Simulation summary

Tl3CrBr3Cl2 in C2/c | r2SCAN+U+rVV10 | volume: 29 Å³ per atom
rock-salt BaS in Fm-3m, under 6 GPa pressure | PBEsol+D3(BJ) | volume: 28 Å³ per atom; vs experiment: BaS (Fm-3m) at ambient pressure: volume = 32.58 Å³/atom (diffraction)
AuPtLaSi2 in I4mm | r2SCAN | volume: 19 Å³ per atom
LiTlSe2 in I-42d | PBE | volume: 28 Å³ per atom
HfNbSi in P3m1 | PET-MAD-S 1.6 (machine-learned potential) | volume: 19 Å³ per atom
Ti3Nd2O9 in P-3c1 | r2SCAN | volume: 12 Å³ per atom
K2SeBr3Cl3 in R-3m, 2 + 2 superlattice | r2SCAN | volume: 30 Å³ per atom
MgGeN2 in R3m, (0001) in-plane biaxial strain of -2.4% | PET-MAD-S 1.6 (machine-learned potential) | volume: 11 Å³ per atom